HSE06 hybrid DFT gives Cd incorporated on the Ag sublattice in tetragonal Pt₃Ag (I4/mmm, #139) (1 in 8) a density of states N(E) averaged over approximately EF ± 0.4 eV of 0.780 states/eV per atom. r2SCAN meta-GGA gives orthorhombic CsZnPdF₅ (Imma, #74) a calculated smallest direct gap of 1.20 eV. GGA-PBEsol gives hexagonal Y₂Ni₂GeSi (P6̄m2, #187) a lowest zone-center optical phonon frequency (negative if imaginary) of 77.18 cm⁻¹. r2SCAN meta-GGA predicts that trigonal MgCu₂In₂ (P3̄m1, #164) has an imaginary dielectric function ε2 (interband only) at 0.5 eV of 24, an imaginary dielectric function ε2 (interband only) at 0.75 eV of 8.6, an imaginary dielectric function ε2 (interband only) at 1 eV of 6.7, an imaginary dielectric function ε2 (interband only) at 1.25 eV of 12, an imaginary dielectric function ε2 (interband only) at 1.5 eV of 19 and an imaginary dielectric function ε2 (interband only) at 2 eV of 35. r2SCAN meta-GGA gives Rb3GaF6 (P21/c) an effective mass of electrons at an angle of 6° to the crystallographic c axis of 0.51 mₑ and a me* perpendicular to that axis of 0.50 mₑ. DD-r2SCANH gives monoclinic C₁₀Br₈N₂ (P2₁/c, #14) a calculated direct gap Eg,dir of 4.656 eV. r2SCAN meta-GGA gives Sr2Ni2Zn15 (R-3m) a mean Sr Bader volume of 18.1 Å^3, a mean Ni Bader volume of 14.7 Å^3 and a mean Zn Bader volume of 15.9 Å^3. r2SCAN meta-GGA predicts that marcasite-type iron diphosphide (at 300 K) has a cubic anharmonicity of the forces at classical thermal amplitudes as a percentage of the harmonic term of 11, a percentage contribution of four-phonon processes to the scattering of heat-carrying phonons of 6 and a Wigner coherence term as a percentage of total κL of 0.00. r2SCAN+U predicts that monoclinic GeV₃O₉ (Cc, #9) has a Curie point of 10 K, a magnetic transition temperature from mean-field theory (MFT) of 15 K, a paramagnetic Curie–Weiss temperature of 15 K, a bandwidth of spin-wave excitations of 14 meV, a spin-wave stiffness coefficient of 38 meV Å² and an exchange stiffness constant Aex of 0.08 pJ/m. r2SCAN+U predicts that monoclinic V₄OF₁₁ (C2, #5) has an energy above the convex hull of 4 meV atom⁻¹ and a density of 3.60 g/cm3. DD-r2SCANH with spin-orbit coupling predicts that scheelite-type calcium molybdate (I4₁/a, #88) has a calculated bandgap of 6.34 eV. When CaMoO4 (I41/a) is measured, the band gap is 4.76 eV (single crystal, optical absorption edge). r2SCAN meta-GGA predicts that inverse Heusler Fe₂NiGa has a lowest zone-center optical phonon frequency (negative if imaginary) of 215.1 cm⁻¹. HSE06+SOC predicts that holes in BaMgAsF (P4/nmm) has a maximum power factor per unit relaxation time (PF/τ) for Seebeck magnitudes ≥ 100 μV/K at 300 K of 11 ×10¹⁰ W/(m K² s). r2SCAN meta-GGA predicts that LaCoIrGe2 (I-4m2) has a density of states at the Fermi level with spin-orbit coupling of 0.55 per eV per atom. r2SCAN+U predicts that CsMnPO3F3 (P21) has an electron effective mass m* of 29.00 mₑ. M06-SX predicts that hexagonal RbSrCO₃F (P6̄m2, #187) has a calculated bandgap of 6.17 eV. PET-OMat-S (machine-learned potential) predicts that trigonal Mn₃HgS₂Te₂ (P3m1, #156) (remark: not the ground state) has a lowest zone-center optical phonon frequency (negative if imaginary) of 20.77 cm⁻¹. r2SCAN meta-GGA predicts that CaPd6In (P-6m2) has a ρλ along the worst axis of 17.5 ×10⁻¹⁶ Ω m². HSE06+SOC predicts that monoclinic Ba₃Zn₂As₄ (C2/m, #12) has an undoped electrical conductivity over relaxation time along the best-conducting direction at 300 K of 7.0 ×10¹⁸ per Ω m s, an undoped electrical conductivity over relaxation time along the best-conducting direction at 600 K of 12 ×10¹⁸ per Ω m s, an undoped electrical conductivity over relaxation time along the best-conducting direction at 900 K of 18 ×10¹⁸ per Ω m s, an electrical conductivity divided by relaxation time (undoped, second-best conducting axis, 300 K) of 6.8 ×10¹⁸ per Ω m s, an electrical conductivity divided by relaxation time (undoped, second-best conducting axis, 600 K) of 11 ×10¹⁸ per Ω m s and an electrical conductivity divided by relaxation time (undoped, second-best conducting axis, 900 K) of 16 ×10¹⁸ per Ω m s. r2SCAN meta-GGA predicts that tetragonal La₅Cu₄Zn (P4/mmm, #123) has an elastic shear modulus of 22.4 GPa, a modulus of elasticity of 59.2 GPa, a ν of 0.32, a density of 6.82 g/cm3, a bulk modulus of elasticity of 55.2 GPa and an elastic anisotropy index Aᵁ of 0.03. r2SCAN meta-GGA gives monoclinic Sc₃CuSn₃ (C2/m, #12) a second-order elastic constant C46 of -2.4 GPa. r2SCAN meta-GGA predicts that tetragonal YRh₂Sb₂ (P4/nmm, #129) has an electronic DOS at the Fermi energy of 0.49 per eV per atom. DD-RSH-CAM gives S on Zn's site in cubic ZnIn2S4 (Fd-3m) a donor level (+/0) above Ev of 1.15 eV, a donor ionization energy (+/0) of 1.62 eV, an acceptor ionization energy (0/−) of 1.80 eV, an acceptor level (0/−) below Ec of 0.97 eV, a double acceptor level (−/2−) above Ev of 2.23 eV and a double acceptor level (−/2−) below Ec of 0.54 eV. r2SCAN+rVV10 predicts that Pt(111) on VN(001) (rock salt structure) has an ideal work of separation of 2.41 J m⁻², a work of adhesion (limited to the metal's work of cohesion) of 2.41 J m⁻², a contact angle of 81.5 ° and an interface spacing of 2.04 angstrom.